Q: What does DFT (r2SCAN) give for Ga2MnTi3C2 (space group P3m1)?
A: The energy above the ground-state hull is 101 meV per atom, the cohesive energy per atom is 5.43 eV/atom, the N(EF) is 0.56 per eV per atom, the γ_bare is 10.64 mJ/(mol K²) and the crystallographic density Dx is 5.77 g/cm3.

Task: estimate the DFT (r2SCAN) result for Ga2Pd2Y (space group I4/mmm).
Answer: energy above the ground-state hull 97 meV per atom, cohesive energy per atom 4.36 eV/atom, N(EF) 0.56 per eV per atom, γ_bare 6.65 mJ/(mol K²) and crystallographic density Dx 7.88 g/cm3

Q: What does DFT (r2SCAN) give for Mg2Ag3Ga (space group P2/m)?
A: The energy above the ground-state hull is 23 meV per atom, the cohesive energy per atom is 2.61 eV/atom, the N(EF) is 0.26 per eV per atom, the γ_bare is 3.66 mJ/(mol K²) and the crystallographic density Dx is 7.00 g/cm3.

Q: What does PBEsol+DMFT give for NiPd2Sn2Co3 (space group P-4m2)?
A: The electronic heat capacity coefficient is 128.56 mJ/(mol K²).

Experiment gives AlMoB (Cmcm) a Sommerfeld coefficient of 1.941 mJ/(mol K²) (from the low-temperature heat capacity, on a polycrystal).
Task: estimate the r²SCAN with the coupling to phonons result for AlMoB MAB phase.
Answer: Sommerfeld coefficient γ (r2SCAN, SOC-corrected where applicable) 1.96 mJ/(mol K²)

Task: estimate the DFT (r2SCAN) result for Sr2Cu3O4Br2 (space group I4/mmm).
Answer: Cv (T = 50 K) 72 J/(mol K), Cv (T = 100 K) 144 J/(mol K), Cv (T = 200 K) 210 J/(mol K), Cv (T = 298 K) 239 J/(mol K), Cv (T = 600 K) 264 J/(mol K) and Cv (T = 1000 K) 271 J/(mol K)

Q: What does DFT (r2SCAN) give for IrTi (space group Amm2)?
A: The energy above the ground-state hull is 33 meV per atom, the cohesive energy per atom is 6.83 eV/atom, the N(EF) is 0.83 per eV per atom, the γ_bare is 3.94 mJ/(mol K²), the crystallographic density Dx is 13.34 g/cm3 and the ΔHf (incl. SOC) is -0.919 eV/atom.

Q: What does DFT (r2SCAN) give for PdRhNiSc (space group Pmmm)?
A: The energy above the ground-state hull is 60 meV per atom, the cohesive energy per atom is 5.16 eV/atom, the N(EF) is 0.66 per eV per atom, the γ_bare is 6.24 mJ/(mol K²) and the crystallographic density Dx is 9.02 g/cm3.